When a sheet of orthorhombic GeS (space group Pnma) (3 layers) is calculated with vdW-DF-C09, the cleavage energy E$_{cl}$ is 0.7 J/m2.
When Ag$_{2}$ISr$_{2}$ (space group R$\bar{3}$m) is calculated with r2SCAN+rVV10, the V/N is 33 Å³/atom.
We ran GGA-PBEsol on LaSe (space group Fm$\bar{3}$m) (at the lattice parameters of LaTe) (remark: doubtful) and found that its total EPC strength λ is 0.654 and its 300 K electron mean free path is 2.945 nm. In experiments on unstrained LaSe (Fm-3m), the electron–phonon coupling constant is 0.42 (by McMillan's formula, quoted in Table S2 with specific-heat data).
We ran HSE on Rb2AgInCl6 double perovskite (space group Fm-3m) and found that its calculated electronic band gap is 2.3 eV.
We ran r²SCAN on Mo3SeI4 (space group C2/m) and found that its V/N is 37 Å³/atom.
When LiCa2Ag (space group Fm-3m) is calculated with r²SCAN, the calculated electronic band gap is 0.0 eV.
We ran GGA-PBEsol on AgAuLa (space group Pnma) and found that its direction-averaged CLTE (PBEsol, full QHA, T = 300 K) is 15.8 10⁻⁶/K and its PBEsol percentage of the other modes' thermal expansion cancelled at room temperature by phonons that stiffen on expansion is 0.0 %.
We ran GGA-PBEsol on CaN$_{2}$Sn (space group R$\bar{3}$m) and found that its lowest q = 0 optical phonon frequency ν$_{opt}$ (minus sign if imaginary) is 76.61 cm^-1.
We ran r²SCAN on β-BeO (+0.75% [100]/[001] shear strain) and found that its calculated electronic band gap is 8.0 eV. Experimentally, unstrained BeO (P63mc) has a band gap of 10.4 eV.
When CuGdSi (space group P6$_{3}$/mmc) is calculated with r²SCAN, the shear modulus is 45.3 GPa.
We ran GGA-PBEsol on a neutral titanium vacancy defect (v$_{\mathrm{Ti}}$) (6-fold site) in BiNaO$_{6}$Ti$_{2}$ (space group R3) (30-site supercell, all Δμ = 0 relative to the elemental phases) (remark: doubtful: it includes the strain energy of another functional's geometry) and found that its formation enthalpy is 13.1 eV.
When AgAsNa$_{2}$ (space group Cmcm) (gap: HSE06, wavelength: 589, thickness: 500) is calculated with r2SCAN+rVV10 with independent particles and HSE06's gap, where absorption reaches 1 per μm, the photon energy at which the absorption coefficient reaches 1 μm⁻¹ is 1.54 eV.